Simulation summary

When a (101̄0)-oriented surface of lanthanum fluoride (LaF₃) [P6₃cm] (F-terminated, with LaF, F and LaF₃ beneath, from the bulk band edges) is calculated with r²SCAN, the VBM depth below vacuum is 8.17 eV. In the lab, LaF3 (P-3c1) shows a surface ionisation energy of 11.7 eV (film, ultraviolet photoemission threshold).

When a (0001)-oriented surface of scandium(III) telluride (Sc₂Te₃) [R3̄c] (6.6 Å film) is calculated with r²SCAN, the VBM depth below vacuum is 4.91 eV.

We ran r2SCAN+U on ZnNiPdF₆(101̄0) surface [P3̄1c] (terminated by a half-occupied layer of Pd₂F₄, with ZnNiF₄ beneath, from the bulk band edges) and found that its VBM depth below vacuum is 7.68 eV.

We ran r2SCAN+U+rVV10 on In₂CrTiF₈(010) surface [P1̄] (terminated by a half-occupied layer of In, with 2 F beneath, from the bulk band edges) and found that its VBM depth below vacuum is 4.74 eV.

When CuPt-type InGaAs₂(011̄8) surface (InGaAs-terminated, with As beneath, from the bulk band edges) is calculated with r2SCAN+rVV10, the VBM depth below vacuum is 4.88 eV.

We ran HSE on a (102)-oriented surface of ditellurium pentoxide (Te₂O₅) [P2₁] (TeO-terminated, with 3 O beneath, from the bulk band edges) and found that its VBM depth below vacuum is 7.88 eV.

We ran GGA-PBEsol on the (100) surface of RbLi2F3 [Immm] (3.8 Å film) and found that its VBM depth below vacuum is 6.93 eV.

We ran r²SCAN on BaPt₂S₃(100) surface [P4₁2₁2] (Pt-terminated, with S beneath, from the bulk band edges) and found that its VBM depth below vacuum is 4.60 eV.